DFT results

Task: estimate the r2SCAN result for MgZn₆Ga in Pmm2 (remark: elastically unstable).
Answer: elastic stiffness constant C11 123 GPa, elastic stiffness constant C12 50.9 GPa, elastic stiffness constant C13 42.9 GPa, elastic stiffness constant C22 125 GPa, elastic stiffness constant C23 54.2 GPa and elastic stiffness constant C33 66.4 GPa

Q: What does r2SCAN+rVV10 give for C₁₅H₁₅F₃N₄O₂ in P1̄?
A: The hole eff. mass (17° from [011]) is 1.4 m₀ and the hole eff. mass (9° from [011̄]) is 3.6 m₀.

Task: estimate the r2SCAN + SOC result for electron transport in MgSb₂Te₄ in R3̄m (remark: The undoped crystal's own electrons and holes change the coefficient by 10 μV/K or more up to 10¹⁸ per cm³ at 600 K and up to 10¹⁹ at 900 K, and the second set's often at heavier doping and lower temperature too. Those values hang on the gap, and on giving electrons and holes the same relaxation time. r2SCAN usually makes a gap too narrow. HSE06 gives these bands a gap of 0.48 eV).
Answer: maximum S²σ/τ at room temperature 24 ×10¹⁰ W/(m K² s) and maximum S²σ/τ at 600 K 62 ×10¹⁰ W/(m K² s)

Task: estimate the r2SCAN+rVV10 result for Fr₈I₃Br₄ in C2/m.
Answer: formation enthalpy -1.68 eV atom⁻¹

Task: estimate the r2SCAN result for Ho₂HgO₄ in C2/m.
Answer: average volume per atom 14.6 Å³ per atom
Experimentally, it has a volume of 14.80 Å³/atom (diffraction).

Task: estimate the HSE12s result for CdLa₃O in Pm3̄m (+2% axial strain along [110] at fixed cross-section).
Answer: strain energy E_s 3.758 meV/atom and uniaxial stress σ (positive in tension) 2.227 GPa

Q: What does r2SCAN give for SrPtZn4 in P-6m2?
A: The formation enthalpy is -0.44 eV atom⁻¹.

Q: What does r2SCAN give for HfSn3 in Pmma?
A: The calculated density is 8.09 g/cm³, the decomposition energy (negative if stable) is 152 meV/atom, the atomization energy per atom is 4.08 eV atom⁻¹ and the Fermi-level density of states is 0.49 per eV per atom.

Task: estimate the r2SCAN result for Gd₂Co₃Zn₁₄ in R3̄m.
Answer: density of states at the Fermi level 0.39 per eV per atom

Task: estimate the r2SCAN result for Y₂HfIr₄Si₃ in P4̄m2.
Answer: occupation n_4d per Y atom 2.0, occupied Y 4d band center relative to the Fermi level -2.95 eV, occupation n_5d per Hf atom 3.1, occupied Hf 5d band center relative to the Fermi level -3.18 eV, occupation n_5d per Ir atom 8.1 and occupied Ir 5d band center relative to the Fermi level -3.43 eV

Q: What does r2SCAN+rVV10 shifted to the HSE06 gap give for SrSn₃S₄ in Pm?
A: The n(0) is 3.31, the electronic contribution to the dielectric constant is 10.9, the refractive index at 589 nm is 4.04, the birefringence in the long-wavelength limit is 0.298, the birefringence at 589 nm is 0.778 and the direct-transition absorption onset at α = 1 × 10⁴ cm⁻¹ is 1.16 eV.

Q: What does r2SCAN+rVV10 give for P4mm BaTiO3(110) on Pm-3m BaSnO3(110), fit 2?
A: The work of separation W_sep is 3.05 J m⁻², the d_min (film–substrate) is 1.95 Å and the interface dipole barrier is -0.451 eV.

Q: What does r2SCAN give for a LiAg₃O₄(021) slab in Cmmm?
A: The vacuum work function is 5.92 eV.

Q: What does r2SCAN+rVV10 give for C₁₇H₈F₃N₅ in P1̄?
A: The average volume per atom is 10.7 Å³ per atom.

Q: What does r2SCAN give for Mg2IrIn in P63/mmc?
A: The resistivity–mean free path product along the worst axis is 13.9 ×10⁻¹⁶ Ω m².

Task: estimate the r2SCAN result for CsGaTe2 in C2/c.
Answer: average volume per atom 42.1 Å³ per atom

Q: What does r2SCAN give for MnPt₅Ge in P4/mmm?
A: The perceptual lightness L* is 82, the redness (a*) is 1, the yellowness (b*) is 0.00 and the C*_ab is 1.

Task: estimate the r2SCAN+U+rVV10 result for CoAl₂O₄ in P4₁22.
Answer: formation enthalpy -2.77 eV atom⁻¹
When CoAl2O4 (Fd-3m) is measured, the formation enthalpy is -1948.9 kJ/mol (298 K).

Task: estimate the r2SCAN result for Mg in I4/mmm.
Answer: reflectance at 450 nm 92 %, reflectance at 550 nm 91 %, reflectance at 633 nm 92 % and reflectance at 650 nm 92 %

Q: What does r2SCAN give for MgHf2C in P63/mmc?
A: The resistivity–mean free path product along the worst axis is 41.7 ×10⁻¹⁶ Ω m².

Q: What does HSE06 give for RbSrAs in P4/nmm?
A: The computed direct gap E_g^dir is 1.68 eV and the computed E_g^SOC is 1.53 eV.

Task: estimate the r2SCAN + SOC result for RbGe₂SiP₃ in Pmc2₁.
Answer: valence-band spin-splitting energy 0.00 meV and conduction-electron spin splitting 0.00 meV

Q: What does r2SCAN give for Ti₆Co₇Ga₁₆ in I4/mmm?
A: The average QTAIM atomic volume of Ti is 11.4 Å^3, the average QTAIM atomic volume of Co is 13.6 Å^3 and the average QTAIM atomic volume of Ga is 14.8 Å^3.

Q: What does r2SCAN give for Mg₃Rh₂ in P4/mbm?
A: The density of states at the Fermi level is 0.21 per eV per atom.